DFT results

r2SCAN+rVV10 with HSE06 band edges gives P63/m AcBr3(11-20) on P3221 SiO2(10-11), fit 2 a valence band discontinuity ΔEv (positive if higher in the film) of 1.51 eV and a conduction band discontinuity ΔEc (positive if higher in the film) of -1.43 eV. HSE06, as a correction to r2SCAN+rVV10 gives the (01-12) surface plane of chromium(III) fluoride (CrF3) (No. 167) (remark: about 0.9 eV more on a face of like energy) a surface IP (HSE06) of 10.53 eV and an E_vac − E_CBM (HSE06, most stable face) of 5.18 eV. r²SCAN predicts that B2SeS2 (No. 109) has an ω_max of 828 cm⁻¹, a highest LO phonon frequency at Γ of 828 cm⁻¹, a centroid of the phonon DOS of 404 cm⁻¹, a ΘD from the first moment of the phonon DOS of 775 K, a widest phononic band gap of 33 cm⁻¹ and a zero-point vibrational energy (ZPVE) of 75.1 meV/atom. r²SCAN predicts that RaMgGe (P4/nmm) has a real relative permittivity (n² − k²) at 633 nm of 13 and an imaginary part of the dielectric constant at a wavelength of 633 nm of 23. r²SCAN predicts that CoCuSe2 (No. 8) has a bulk modulus K of 69 GPa. r²SCAN gives ScLaCS (No. 160) (in the YScCS lattice) a computed lowest direct bandgap of 0.380 eV. r2SCAN+rVV10 gives PdAsSe4 (No. 10) a per-atom electron population of the occupied Pd(4d) states of 8.7, a centroid of the occupied Pd 4d PDOS (EF = 0) of -4.20 eV, a per-atom electron population of the occupied As(4s) states of 1.7, a centroid of the occupied As 4s PDOS (EF = 0) of -11.33 eV, a per-atom electron population of the occupied As(4p) states of 2.8 and a per-atom electron population of the occupied Se(4p) states of 4.3. r2SCAN+SOC predicts that holes in fibrous red P (P-1) has a Seebeck coefficient S at T = 900 K and doping concentration 1e+18 cm⁻³ of 726 μV/K, a Seebeck coefficient S at T = 900 K and doping concentration 1e+19 cm⁻³ of 528 μV/K, a Seebeck coefficient S at T = 900 K and doping concentration 1e+20 cm⁻³ of 331 μV/K and a Seebeck coefficient S at T = 900 K and doping concentration 1e+21 cm⁻³ of 146 μV/K. RPBE predicts that rock-salt uranium monoxide has a formation energy per atom of -2.09 eV per atom. r2SCAN shifted to the HSE06 gap predicts that Rb2(AsF6)F2 (C2/m) has a direct-transition absorption onset at α = 1 × 10⁴ cm⁻¹ of 4.60 eV, a computed E_onset − Eg of 0.21 eV, a direct-transition absorption onset at α = 10 × 10⁴ cm⁻¹ of 5.26 eV, a direct optical absorption coefficient α at λ = 589 nm of 0.00 per μm and an ideal solar conversion efficiency of a 0.5 micron thick PV cell without phonon-assisted absorption of 0.0 %. r2SCAN and HSE06 gives delafossite AgYbO2 a static εr of 8.9. r²SCAN gives Ir7Y2B3 (No. 191) an unscreened Drude plasma frequency ħω_p of 2.92 eV, a lowest volume plasmon energy Ep of 18.05 eV, a percentage of solar radiation absorbed by an opaque slab of 43 %, a VLT (10 nm film) of 20 %, an energy width ΔE of the hyperbolic window of 0.00 eV and an average interband ε₂ between 800 and 2500 nm of 39. r2SCAN+rVV10 predicts that Pd3V4Te16 (C2/m) has a density of states at the Fermi level of 0.38 per eV per atom. r2SCAN+U gives NaSrTiF6 (P212121) a cell volume per atom of 14.8 Å^3/atom. r²SCAN gives ZnPt8Fe2 (No. 12) an orbital-resolved DOS at EF for Fe 3d (eV⁻¹ per Fe atom) of 0.75, an orbital-resolved DOS at EF for Pt 5d (eV⁻¹ per Pt atom) of 0.57 and an orbital-resolved DOS at EF for Zn 3d (eV⁻¹ per Zn atom) of 0.008. r2SCAN+U predicts that Tl2UPuBr8 (P2/m) has an absolute value of the spin moment μS at the U site (SOC included) of 2.65 Bohr magnetons and an absolute value of the spin moment μS at the Pu site (SOC included) of 4.63 Bohr magnetons. r2SCAN+U predicts that lutetium nickelate perovskite (No. 14) has an αV/3 at 100 K of 3.3 ppm/°C, an αV/3 at 200 K of 6.6 ppm/°C, an αV/3 at room temperature of 8.4 ppm/°C, an αV/3 at 400 K of 9.3 ppm/°C, an αV/3 at 500 K of 9.8 ppm/°C and an αV/3 at 700 K of 10.2 ppm/°C. r²SCAN predicts that IrRh5Mo2 (No. 38) has an orbital-resolved DOS at EF for Mo 4d (eV⁻¹ per Mo atom) of 0.68, an orbital-resolved DOS at EF for Rh 4d (eV⁻¹ per Rh atom) of 0.78 and an orbital-resolved DOS at EF for Ir 5d (eV⁻¹ per Ir atom) of 0.64. G0W0 with spin-orbit coupling gives tellurium trioxide (TeO3) (No. 163) a computed bandgap energy of 2.89 eV. When TeO3 (VF3-type rhombohedral (phase I, beta-TeO3), R-3c) is measured, the band gap is 3.25 eV (powder). r²SCAN gives Zn5Ag7Ba (No. 44) an average partial charge on barium by Bader partitioning of 1.23 e, an average partial charge on silver by Bader partitioning of -0.23 e and an average partial charge on zinc by Bader partitioning of 0.07 e. r2SCAN+U gives CrSrF5 (No. 15) a phonon free energy Fph(50 K) of 50 meV/atom, a phonon free energy Fph(100 K) of 48 meV/atom, a phonon free energy Fph(200 K) of 34 meV/atom, a phonon free energy Fph(298 K) of 12 meV/atom, a phonon free energy Fph(600 K) of -96 meV/atom and a phonon free energy Fph(1000 K) of -296 meV/atom. r²SCAN gives Pt5Sc4Ca (No. 123) a (ρλ)_max (worst transport axis) of 19.8 ×10⁻¹⁶ Ω m². r²SCAN gives SnF3 (Fm-3m) a density of 3.54 g/cc, an E_compound − E_competing phases of 36 meV/atom and an atomization energy per atom of 4.04 eV per atom. r²SCAN predicts that the 193Ir Mössbauer spectrum of IrLiTeO6 (No. 163) has a δ(Ir) relative to metallic Ir of 0.00 mm/s. HSE gives Ca2TaWO6 (P21/m) a highest W on-site moment magnitude within atom-centered spheres of 1.27 Bohr magnetons. HSE predicts that RbTa3O12Se2 (No. 164) has a computed lowest direct bandgap of 4.18 eV, a computed band-gap energy (incl. SOC) of 4.11 eV and a computed minimum direct band gap with spin-orbit coupling of 4.11 eV. r2SCAN+rVV10 with HSE06 band edges predicts that a film of rhombohedral MoS2(0001) on tetragonal SrWO4(101) has a valence band discontinuity ΔEv (positive if higher in the film) of 1.20 eV and a conduction band discontinuity ΔEc (positive if higher in the film) of -3.34 eV. r²SCAN predicts that the MgNa3HP2O8 (101) surface (No. 2) (terminated by half a plane of NaH over NaO) has an E_surf of 0.52 J m⁻². r²SCAN gives ScLiGe (No. 189) an average partial charge on lithium by Bader partitioning of 0.83 e, an average partial charge on scandium by Bader partitioning of 1.52 e and an average partial charge on germanium by Bader partitioning of -2.35 e. r2SCAN+rVV10 predicts that Zn(0001) on ZrO2(−111) (baddeleyite structure) (remark: this method failed a lab check: a work of adhesion's change between two substrates) has an interface separation energy of 0.63 J m⁻², a work of adhesion (capped at twice the metal surface energy) of 0.63 J m⁻² and a contact angle of 84 °. r2SCAN+rVV10 gives InSbSe (Cm) (at 300 K) a phonon frequency below which 50% of the heat is carried of 33 cm⁻¹ and a phonon frequency below which 90% of the heat is carried of 68 cm⁻¹. r²SCAN predicts that AlNiNb (No. 74) has a principal component of the electric field gradient at the niobium site of -2.06 ×10²¹ V/m², a η of the EFG at Nb of 0.32, a modulus of the niobium nuclear quadrupole coupling e²Qq/h of 16.0 MHz, a position of the highest-frequency peak in the niobium NQR spectrum of 2.64 MHz, a principal component of the electric field gradient at the nickel site of 1.92 ×10²¹ V/m² and a η of the EFG at Ni of 0.87.